First-principles data

DFT-r2SCAN run on Cs2RbGaOS2 [P21/c] finished: volume per atom = 30.3 A^3/atom
r²SCAN+rVV10 run on Sc4SbTe3 [#139] finished: reflectivity (450 nm) = 31 %, reflectivity (550 nm) = 26 %, reflectivity (633 nm) = 26 %, reflectivity (650 nm) = 26 %
DFT-r2SCAN run on defect chalcopyrite ZnGa2Te4 [I-4] finished: density ρ = 5.51 g/cm³, signed distance to the hull of all other phases (positive above) = -16 meV atom⁻¹, cohesive energy = 2.79 eV/atom [experiment: density = 5.67 g/cm³ (defect chalcopyrite, structure type marked uncertain)]
r²SCAN+rVV10 run on C10H5ClO3 [#2] finished: pressure coefficient of the band gap dE_g/dP = -114 meV/GPa, calculated band-gap deformation potential dE_g/d ln V = 1.59 eV, calculated direct band gap deformation potential ∂E_g,dir/∂ln V = 1.29 eV, bulk modulus (K) = 14.0 GPa
DFT-r2SCAN run on ordered Mo0.5W2.5Ta [#6] finished: density ρ = 17.55 g/cm³, mean nearest-neighbour distance = 2.755 Å, a = 5.530 Å, unit-cell parameter b = 4.504 Å, unit-cell edge length c = 5.551 Å, lattice parameter β (conventional cell) = 109.5 deg
DFT-HSE06 run on amorphous GeO2, interstitial H (remark: this method missed its lab check; a learned potential made the glass) finished: standard deviation over sites of the vertical charge transition level above the VBM, charge 0 to +1 = 0.15 eV, standard deviation over sites of the vertical charge transition level above the VBM, charge -1 to 0 = 0.35 eV
DFT-r2SCAN run on Dy2SiO5 [C2/c], gap: HSE06, wavelength: 589, thickness: 500 (remark: 4f levels left out) finished: calculated Kane energy parameter of the lowest vertical band-to-band transition = 0.70 eV
DFT-r2SCAN run on ZnIn2SnF6 (zinc indium tin fluoride) [#148] finished: single-crystal elastic constant C15 = 2.8 GPa
r²SCAN+rVV10 run on Ag6TaVS8 (silver tantalum vanadium sulfide) [#115] finished: shear modulus = 9.8 GPa, tensile modulus = 26.2 GPa, negative ratio of transverse to axial strain = 0.34, density ρ = 4.43 g/cm³, bulk modulus (K) = 26.5 GPa, universal anisotropy index A^U = 2.5
DFT-HSE06 run on CuAu-I ordered In0.5Ga0.5As [#115], nearest-neighbor V_Ga–Si_In pair, an ordered alloy (remark: Si_In–v_Ga(0) may not be converged; Si_In–v_Ga can rearrange into a lower defect; shallow levels aren't counted) finished: upper limit of the stable charge-state range = 0 e
DFT-r2SCAN run on Ba-Pd-Bi compound Ba4PdBi [#15] finished: volume magnetization μ_0M = 0.017 T, spin polarisation at the Fermi level = 1 %
r²SCAN+rVV10 run on C9H14CdN3NaO10 [#2] finished: single-crystal elastic constant C11 = 27.7 GPa, single-crystal elastic constant C12 = 22.3 GPa, single-crystal elastic constant C13 = 19.7 GPa, single-crystal elastic constant C22 = 52.6 GPa, single-crystal elastic constant C23 = 39.4 GPa, single-crystal elastic constant C33 = 71.2 GPa
DFT-HSE06 run on Ag2MgP2S6 [#15] finished: calculated smallest valence-to-conduction band separation at the same k-point = 3.69 eV, calculated E_g (with SOC) = 3.52 eV
HISS run on Mg2Cu3P (magnesium copper phosphide) [#194], point defect C_P, 1 in 6 finished: density of electronic states g(E) within roughly 0.4 eV on either side of the Fermi level = 0.139 states/eV per atom
DFT-r2SCAN run on Mg-Ga compound Mg7Ga4 [#187] finished: reflectivity (450 nm) = 75 %, reflectivity (550 nm) = 76 %, reflectivity (633 nm) = 72 %, reflectivity (650 nm) = 71 %
DFT-HSE06 run on C11H6Cl2FN [P-1] finished: calculated smallest valence-to-conduction band separation at the same k-point = 4.45 eV, calculated E_g (with SOC) = 4.20 eV
r²SCAN+rVV10 run on SbSeS5 [P1] finished: single-crystal elastic constant C24 = 1.3 GPa, single-crystal elastic constant C25 = -0.1 GPa, single-crystal elastic constant C26 = -0.4 GPa, single-crystal elastic constant C34 = -0.3 GPa, single-crystal elastic constant C35 = 1.5 GPa, single-crystal elastic constant C36 = -1.0 GPa
DFT-r2SCAN run on Na2AgPdO4 (sodium silver palladium oxide) [#10] finished: net magnetic moment μ = 0.00 μB/atom
PBEsol+DMFT at 600 K run on Sr3CuRhO6 [C2/c] finished: relative DMFT spectral weight of the magnetic ions at the poorer gap edge (taken as 0 for no gap or a gap set by a wide band) = 60 %
r²SCAN+rVV10 run on Tl3AlCl6 [Cmc21] finished: m*_h,∥c = 5.2 mₑ, m_h* along a = 9.4 mₑ
r²SCAN+rVV10 run on La3CdO (lanthanum cadmium oxide) [#74] finished: bulk modulus K = 68 GPa
DFT-HSE06 run on Na2CuFeF7 (sodium copper iron fluoride) [#9] finished: size of the largest magnetic moment inside any iron atomic sphere = 4.11 Bohr magnetons, size of the largest magnetic moment inside any copper atomic sphere = 0.83 Bohr magnetons, size of the largest magnetic moment inside any fluorine atomic sphere = 0.11 Bohr magnetons
r²SCAN+rVV10 run on Cu2HgSnTe3S [#8], at 300 K finished: cubic anharmonic force as a percentage of the harmonic force at classical thermal displacements = 24, percentage of the inverse lifetime of heat-carrying phonons due to four-phonon collisions = 24, percentage contribution of tunneling to thermal conductivity = 4
DFT-r2SCAN run on Al5Si (aluminum silicide) [#65] finished: ρ_a(300 K) = 4.7 μΩ-cm, electrical resistivity along the b axis at 300 K = 5.1 μΩ-cm, resistivity parallel to c at 300 K = 4.7 μΩ-cm
OFR2 run on BeMg3S2Se2 [#160] finished: electron effective mass m* = 0.26 mₑ
DFT-r2SCAN run on perovskite SrIrO3, (1 2 0) surface plane finished: vacuum work function = 4.63 eV [experiment: SrIrO3 (orthorhombic perovskite, Pnma): work function = 5.3 eV (film, XPS secondary electron cut-off)]
r²SCAN+U run on NiFeO(PO4) [#62] finished: average Bader charge of Ni = 1.38 e, average Bader charge of Fe = 1.97 e, average Bader charge of P = 3.90 e, average Bader charge of O = -1.45 e
DFT-PBEsol run on ordered BeSe0.5Te0.5 [#122] (remark: without LO-TO splitting) finished: highest phonon wavenumber at q = 0 (without LO–TO splitting) = 572 cm^-1
DFT-r2SCAN run on Ca2Os3B5 (calcium osmium boride) [#5] finished: calculated bandgap energy = 0.00 eV
DFT-r2SCAN run on CaY3Zn4 [P4/mmm] finished: average Bader charge of Ca = 1.31 e, average Bader charge of Y = 1.48 e, average Bader charge of Zn = -1.44 e
WC run on Ca-Rh-Ni compound Ca2RhNi2 [#71] finished: density of electronic states g(E) within roughly 0.2 eV on either side of the Fermi level = 0.667 states/eV per atom
r²SCAN shifted to the HSE06 gap run on ordered Rb0.5K1.5ZnH4 [#164] finished: ordinary-ray index of refraction at a wavelength of 589 nm = 1.68, refractive index along the c axis at 589 nm = 1.71